Ba2LuZrHO5 (space group Cm)
functional: an estimate of Ce³⁺'s light (r2SCAN+U ΔSCF and a learned potential's force constants, scaled to measurement)
estimated energy of Ce³⁺'s 5d-4f emission: 1.88 eV

orthorhombic Gd₃SiO₅N (space group #36)
functional: an estimate of Ce³⁺'s light (PBEsol ΔSCF and a learned potential's force constants, scaled to measurement)
estimated energy of Ce³⁺'s 5d-4f emission: 2.34 eV

monoclinic Ba₂SiSe₂S₂ (space group #11)
functional: an estimate of Ce³⁺'s light (PBEsol ΔSCF and a learned potential's force constants, scaled to measurement)
estimated energy of Ce³⁺'s 5d-4f emission: 2.98 eV

high-temperature yttrium orthoborate (space group #15)
functional: an estimate of Ce³⁺'s light (PBEsol ΔSCF and a learned potential's force constants, scaled to measurement)
estimated energy of Ce³⁺'s 5d-4f emission: 3.53 eV